Calculated properties

Calculations on BaCoOS (Cmcm) with r2SCAN yield a mean phonon frequency ⟨ω⟩ for Ba atoms of 94 cm-1, a mean phonon frequency ⟨ω⟩ for Co atoms of 196 cm-1, a mean phonon frequency ⟨ω⟩ for O atoms of 313 cm-1 and a mean phonon frequency ⟨ω⟩ for S atoms of 234 cm-1. Calculations on pyrite-type NiS2 with r2SCAN yield a max. phonon frequency of 497 cm-1, an average phonon frequency ⟨ω⟩ of 249 cm-1, a Debye temperature θD from the average phonon frequency of 478 K, a widest gap in the phonon density of states of 174 cm-1, a zero-point energy correction of 46.3 meV atom⁻¹ and a specific heat at constant volume at 298 K of 0.534 kJ/(kg K). Calculations on tetragonal CdSe (cadmium selenide) (P42/mnm, no. 136) with r2SCAN+rVV10 yield an energy above the ground-state hull of 48 meV atom⁻¹, a cohesive energy per atom of 2.69 eV per atom and a ρ_calc of 5.33 g cm⁻³. Experiment gives CdSe (P63mc) a cohesive energy of 484 kJ/mol (heats of formation). Experiment gives CdSe (hexagonal, P63mc) a density of 5.67 g/cm³. With r2SCAN, we obtain for monoclinic BaTh(PO4)2 (C2/c, no. 15) a second-order elastic constant C46 of -11.2 GPa. With r2SCAN, we obtain for TlNbWO6 (Imma) an average volume of thallium atoms by Bader partitioning of 33.8 Å³, an average volume of niobium atoms by Bader partitioning of 8.8 Å³, an average volume of tungsten atoms by Bader partitioning of 8.5 Å³ and an average volume of oxygen atoms by Bader partitioning of 14.6 Å³. Calculations on tetragonal Rb2MgSiSe4 (I-42m, no. 121) with HSE06 yield a ρ_calc of 3.824 g cm⁻³, a nearest-neighbor distance averaged over all atoms of 2.599 angstrom, an a-axis length of 8.366 angstrom, a c-axis length of 6.690 angstrom and an average distance from the Se site to the atoms in its nearest-neighbour shell of 2.298 angstrom. Calculations on In substituting for Ge in Sc4GeN3 (P63/mmc) (1 in 6) with PBEsol yield a density of electronic states g(E) within roughly 0.4 eV on either side of the Fermi level of 0.196 states/eV per atom. With HSE06, we obtain for HfPd2In (P4/mmm) a density of electronic states g(E) within roughly 0.2 eV on either side of the Fermi level of 0.339 states/eV per atom and a ⟨vF⟩ of 5.414 10⁵ m/s. With r2SCAN+rVV10, we obtain for monoclinic (NH4)2Mg(SO4)2·6H2O (P21/c, no. 14) an atomic volume of 8.6 Å^3/atom. When it is measured, the volume is 9.06 Å³/atom (diffraction). With PBEsol, we obtain for tetragonal Sr5ZrNb3Te6 (strontium zirconium niobium telluride) (I4/mmm, no. 139) a ρ_calc of 5.71 g cm⁻³, an energy above the convex hull of competing phases of 91 meV atom⁻¹ and a DOS at the Fermi level of 0.29 per eV per atom. With r2SCAN, we obtain for Ca2MgZn3Ge4 (P-4m2) a L* value of 74, a colour parameter a* of 2, a colour coordinate b* of -8 and a chroma C* of 8. Calculations on U3Si (I4/mcm) with optB86b-vdW yield an a-axis length of 5.978 angstrom and a c-axis length of 8.517 angstrom. In the lab, it shows a = 6.029, c = 8.696 Å (tI16). With r2SCAN + spin-orbit coupling, we obtain for La4Te3S4 (C2/m) an electrical conductivity per relaxation time σ/τ of the undoped material in its most conductive direction at 900 K of 0.00040 ×10¹⁸ per Ω m s, an undoped σ/τ along the second-best conducting axis at 900 K of 3.2e-05 ×10¹⁸ per Ω m s and a smallest eigenvalue of the σ/τ tensor at zero doping and 900 K of 1.3e-05 ×10¹⁸ per Ω m s. Calculations on a neutral vacancy on the Zn sublattice in cubic intermetallic Mg2ScZn (F-43m, no. 216) (32-atom cell, from the pure elements) with SevenNet-l3i5 (machine-learned potential) yield a ΔEf of 1.49 eV. Calculations on monoclinic Ba6Sb2AsN (P21/c, no. 14) with r2SCAN+rVV10 shifted to the HSE06 gap yield a calculated absorption onset relative to the band gap of 0.35 eV, an absorption threshold for vertical transitions at α = 10 μm⁻¹ of 2.19 eV, an α_dir(589 nm) of 8.2 per μm and an ideal solar cell efficiency for a 0.5 μm thick absorber with direct absorption only of 23.6 %. With r2SCAN+U, we obtain for monoclinic K2MoF5 (potassium molybdenum fluoride) (C2/c, no. 15) a net magnetic moment μ of 0.00 μB/atom.